Simulation summary

[HSE06+D3] ZnAsO2Cl in P21, monoclinic: volume = 17 Å³ per atom
[r²SCAN] IrBe2 in P-62m, hexagonal: volume = 10 Å³ per atom
[PET-OMAD-S (machine-learned potential)] B2 TiOs in Pm-3m: volume = 14 Å³ per atom; vs expt.: volume 14.47 Å³/atom (diffraction)
[r²SCAN] NaAg2BiO4 in P2/c, monoclinic: volume = 14 Å³ per atom
[r²SCAN+rVV10] RbCd6 in P-31m, trigonal: volume = 30 Å³ per atom
[LDA] Li2AuGa in F-43m, cubic: volume = 14 Å³ per atom; vs expt.: volume 14.81 Å³/atom (diffraction)
[r²SCAN] SrCa2Tl3 in P4/mmm, tetragonal: volume = 30 Å³ per atom
[GGA-PBE] AlWCO in P3m1, trigonal: volume = 12 Å³ per atom
[r²SCAN+rVV10] Tl2Ge2Te3 in C2, monoclinic: volume = 31 Å³ per atom
[rVV10] HfVN2 in R3m, rhombohedral: volume = 13 Å³ per atom
[r²SCAN] TaFe2Co in F-43m: volume = 13 Å³ per atom
[PET-MAD-S 1.6 (machine-learned potential)] 1T-LiTiS2, +1.6% (11-20) biaxial strain: volume = 16 Å³ per atom; vs expt.: unstrained LiTiS2 (P-3m1): volume 16.03 Å³/atom (diffraction)
[r²SCAN] TiPN3 in C2/c, monoclinic: volume = 10 Å³ per atom
[MEAM (force field)] 3C-SiC, -2.4% (001) biaxial strain: volume = 10 Å³ per atom; vs expt.: unstrained SiC (F-43m): volume 10.35 Å³/atom (diffraction)
[LDA] LiC in Immm, -0.8% biaxial strain in the (001) plane: volume = 11 Å³ per atom; vs expt.: unstrained LiC (Immm): volume 11.99 Å³/atom (diffraction)
[r²SCAN] CsSrIrH6 in F-43m, cubic: volume = 15 Å³ per atom
[r²SCAN+rVV10] FrAgAt2 in I-4m2: volume = 44 Å³ per atom
[r²SCAN] LiCa2Zn in P4/mmm, tetragonal: volume = 28 Å³ per atom
[WC] RbLaO2 in R-3m, rhombohedral: volume = 19 Å³ per atom; vs expt.: volume 19.82 Å³/atom (diffraction)
[r²SCAN+U] Cr2GeO5 in C2/c: volume = 10 Å³ per atom
[r²SCAN] HfMoSi in Pnma: volume = 16 Å³ per atom
[HSEsol] FrTlLu2Se4 in P2/m: volume = 29 Å³ per atom
[HSE] CdP4 in P21/c, monoclinic: volume = 21 Å³ per atom; vs expt.: volume 20.67 Å³/atom (diffraction)
[PBE+D3(BJ)] CdSn3Cu2O6 in P4mm, tetragonal, -1.5% (001) biaxial strain: volume = 15 Å³ per atom